ordered Mg0.5Cd0.25Zn0.25S [Pmn2_1]; HSE06; computed electronic band gap 3.59 eV
InSe3 [P1]; GW (G₀W₀@r2SCAN); computed electronic band gap 1.66 eV
Ca2Pd2Si [Immm]; r2SCAN; computed electronic band gap 0.00 eV
NaIrSe2 [R-3m]; HSE06; computed electronic band gap 1.76 eV
KHClI [Pm], at 8 GPa; HSE06; computed electronic band gap 4.34 eV
KSrGeNbO6 [F-43m]; DD-r2SCANH with spin-orbit coupling; computed electronic band gap 5.30 eV
ReGaSi [Fdd2]; HSE06; computed electronic band gap 0.86 eV
Ba3O2Se [P-3m1]; PBEsol; computed electronic band gap 1.35 eV
rock-salt potassium bromide, under uniaxial strain of +3% in the [111] direction; DD-RSH-CAM; computed electronic band gap 7.57 eV; vs experiment: unstrained KBr (Fm-3m): optical gap 6.7 eV (lowest absorption peak)
PbTiO3 [C2/m], (010) surface, 3.8 Å film; HSE06; computed electronic band gap 4.35 eV
KAgHg2Cl6 [C2/c]; r2SCAN+rVV10; computed electronic band gap 2.07 eV
KSr2Mg2O2F5 [I4/mmm]; HSE06; computed electronic band gap 5.91 eV